Simulation summary

r²SCAN+rVV10 gives C18H28CuN6O10 (No. 2) an electron band mass of 11.00 m0. r²SCAN+rVV10 gives K3SbSeS3 (R3c) (at 300 K) an a-axis κ_ph within one 100 nm crystallite of 0.38 W/(m K), a b-axis κ_ph within one 100 nm crystallite of 0.38 W/(m K) and a c-axis lattice thermal conductivity of a single 100 nm grain of 0.43 W/(m K). LDA gives GaMnGe (No. 129) a net magnetic moment μ of 0.65 μB/atom. In experiments on it, the saturation moment per atom is 0.5533 μB (4.2 K, saturation magnetization). HSE gives Ba3HfZr2O9 (P-3m1) (+2.25% shear strain between [0001] and [11-20]) a minimum optical phonon frequency ω_min at the Γ point (imaginary modes negative) of 84.57 cm⁻¹. GGA-PBEsol predicts that Ni23Fe24Y (No. 69) has a cell volume per atom of 11.1 Å³ per atom. r²SCAN gives CuRh4Sc3(0001) surface (No. 166) (top layer half a plane of Cu, then Rh) an electron work function of 4.37 eV. r²SCAN predicts that a-Al19.7Si19.7O44.3N16.4 (remark: a learned potential made the glass) has a formation energy per atom (ΔE_f) of -2.434 eV/atom. r²SCAN+rVV10 gives C32H30CoN2O10 (No. 2) a magnetisation μ_0M of 0.050 T. r²SCAN predicts that Ga4AgBa2Si3 (No. 115) has a calculated energy gap of 0.00 eV. BEEF-vdW gives Al2NiTi(11-20) surface (No. 156) (film thickness 8.4 Å) an electron work function of 3.75 eV. r²SCAN+rVV10 shifted to the HSE06 gap gives AgYBaTe3 (No. 63) a n_a(589 nm) of 3.18, a refractive index n_b at 589 nm of 3.18 and an index of refraction along c at a wavelength of 589 nm of 3.20. r²SCAN+rVV10 gives SnBa3P4 (No. 62) a formation energy per atom of -1.02 eV/atom. r²SCAN+rVV10 with HSE06 band edges predicts that Fm-3m NaBr(100) on F-43m CdS(100) has a valence band step from CdS to NaBr of -1.39 eV and a conduction band step from CdS to NaBr of 1.84 eV. r²SCAN predicts that InZrSc6 (No. 123) has an elastic stiffness constant C11 of 90.8 GPa, an elastic stiffness constant C12 of 42.0 GPa, an elastic stiffness constant C13 of 54.7 GPa, an elastic stiffness constant C33 of 89.1 GPa, an elastic stiffness constant C44 of 55.8 GPa and an elastic stiffness constant C66 of 50.8 GPa. GGA-PBE predicts that cubic double perovskite WMgBa2O6 has a cell volume per atom of 13.7 Å³ per atom. When WMgBa2O6 (Fm-3m) is measured, the volume is 13.35 Å³/atom (diffraction). r²SCAN predicts that Sb5O6(PO4) (P212121) has a splitting of the top two valence bands of 0.00 eV. HSE predicts that Ra2OsO6H (No. 8) has a calculated min. direct gap of 1.45 eV. r²SCAN predicts that Zn8MgSc2 (No. 71) has a reflectivity at 450 nm of 61 %, a reflectivity at 550 nm of 61 %, a reflectivity at 633 nm of 66 % and a reflectivity at 650 nm of 67 %. r²SCAN+U gives Ni2P5O15 (No. 13) a mean phonon frequency ⟨ω⟩ for Ni atoms of 208 cm⁻¹, a mean phonon frequency ⟨ω⟩ for P atoms of 602 cm⁻¹ and a mean phonon frequency ⟨ω⟩ for O atoms of 520 cm⁻¹. Boltzmann equation in PET-OMat, on a structure that the potential relaxed and DFT didn't gives langasite TaFe3Ba3Si2O14 (temperature: 300) a mean relative phonon linewidth at 300 K (BTE, machine-learning potential) of 3.67 %, a κ_C/(κ_P + κ_C) at 300 K (phonon BTE, ML potential) of 25.72 %, a relative contribution of four-phonon processes to the scattering of heat-carrying modes at 300 K, from the Boltzmann transport equation with a machine-learned potential of 6.9 % and a phonon MFP at 50% of cumulative κ_L at 300 K from the Boltzmann transport equation with an MLIP of 18.3 nm. r²SCAN+SOC gives Ag4CaF6 (No. 1) (remark: The undoped crystal's own electrons and holes change the coefficient by 10 μV/K or more up to 10¹⁸ per cm³ at 600 K and up to 10¹⁹ at 900 K, and the second set's often at heavier doping and lower temperature too. Those values, of which some even have their sign reversed, hang on the gap, and on giving electrons and holes the same relaxation time. r2SCAN usually makes a gap too narrow. HSE06 gives these bands a gap of 2.35 eV; The holes are so heavy that they may hop rather than move in bands, which the calculation assumes) an intrinsic S at T = 600 K (DOS scattering model) of -828 uV/K and an intrinsic S at T = 900 K (DOS scattering model) of -543 uV/K. HSE gives GaSr2GeP (No. 36) a calculated energy gap of 0.00 eV. r²SCAN+rVV10 gives PtK2Te2 (No. 71) a closest Pt–Te contact distance of 2.65 Å and a closest K–Pt contact distance of 3.49 Å. r²SCAN predicts that Zn5La4Ca (No. 123) has a L* value of 83, a CIELAB a* of -3, a b* of 0.00 and a chroma in the CIE L*a*b* colour space of 3.